Simulation summary

crystal	symmetry	case	method	remark	result
Ga2PoS4	I4/m, #87	-	r2SCAN shifted to the HSE06 gap	-	calculated onset above band gap 0.44 eV; onset of direct absorption at 10 per μm 3.13 eV; direct absorption at 589 nm 0.00 per μm; efficiency of an ideal solar cell 0.5 μm thick by direct absorption 4.3 %
Cu3Ge2	Pnma, #62	-	r²SCAN	-	highest zone-centre line's slope with pressure 4.33 cm⁻¹ per GPa; highest zone-centre line's Grüneisen parameter 2.04; highest Raman-active line's slope with pressure 4.33 cm⁻¹ per GPa; least Grüneisen parameter of a zone-centre line above 50 cm⁻¹ 1.12; bulk modulus under hydrostatic pressure 116 GPa; highest vibration at Γ, without the longitudinal shift 246 cm⁻¹
In2B3N2Sb3	Imm2	-	PBEsol	-	volume 17 Å³ per atom
Ce3CuSiS7	P63	-	r²SCAN	-	electrons per atom (filled shells, S 3p) 4.7; band centre from the valence band top (filled shells, S 3p) -3.46 eV
Sr4Fe3IrO12	P4/m	-	r2SCAN+U shifted to the HSE06 gap	-	calculated onset above band gap 0.43 eV; onset of direct absorption at 10 per μm 1.76 eV; direct absorption at 589 nm 29 per μm; efficiency of an ideal solar cell 0.5 μm thick by direct absorption 20.4 %
Sc2Mg3Zr2	Cmmm, #65	-	r²SCAN	-	permittivity at 633 nm (ε1) -14; permittivity at 633 nm (ε2) 27
La2Sn	I4/mmm, #139	-	r²SCAN	-	field gradient Vzz (La) 15.1 ×10²¹ V/m²; field gradient's asymmetry (La) 0.00; quadrupole coupling size (La) 75.5 MHz; highest NQR line (La) 16.2 MHz
Ca3Al2N4	C2/c	C on N's site, site 8f at 0.12 0.32 0.02	r2SCAN with HSE06 band edges	-	zero phonon line (electron capture at charge 0) 2.26 eV
CeGa2Al2	I4/mmm	-	r²SCAN	-	formation energy -0.5 eV per atom
Sr2MgPt3Ga4	P-4m2, #115	-	r²SCAN	-	unscreened plasma energy of free electrons 4.61 eV; least unscreened plasma energy over polarisations 3.23 eV; lowest plasmon 13.19 eV; plasmonic quality −ε1/ε2 at 633 nm 0.79; sunlight absorbed by an opaque piece 33 %; daylight through a 10 nm film 35 %
Ba2IrPtZn6	Fm-3m, #225	-	r²SCAN	-	states at the Fermi level 0.21 per eV per atom
BiCu3Se4	Pmn21	at 300 K	r²SCAN	metallic, and in good metals electrons carry most of the heat; the lattice part leaves out scattering by electrons, so may be too high	lattice thermal conductivity 1.3 W/(m K); isotopically pure lattice thermal conductivity 1.3 W/(m K); lattice thermal conductivity in 100 nm grains 1.0 W/(m K); lattice thermal diffusivity 0.74 mm²/s; isochoric heat capacity 1.71 MJ/(m³ K); heat capacity weighted anharmonic linewidth percent of frequency 3.2
K2TeO3	P-3	Nb on Te's site	r2SCAN with HSE06 band edges	-	zero phonon line (hole capture at charge 0) 3.75 eV; relaxation energy (hole capture at charge 0) 2.79 eV; mean phonon energy (hole capture at charge 0) 26 meV; lower bound on the Huang Rhys factor (hole capture at charge 0) 108.3; emission peak if radiative (hole capture at charge 0) 0.96 eV
GeSeTe	P3m1, #156	isolated sheet, 4-layer slab	r2SCAN+D3(BJ)	-	calculated band gap 0.0 eV
BiMg2O2(PO4)	Cmcm, #63	-	a hybrid's calculation of manganese's light (HSE06 ΔSCF on r2SCAN+U's structure, scaled to measurement)	-	energy of Mn²⁺'s emission 1.588 eV
Sr2PtSn	P21/m, #11	-	r²SCAN	-	interband ε2 (0.5 eV) 16; interband ε2 (0.75 eV) 15; interband ε2 (1 eV) 14; interband ε2 (1.25 eV) 29; interband ε2 (1.5 eV) 18; interband ε2 (2 eV) 10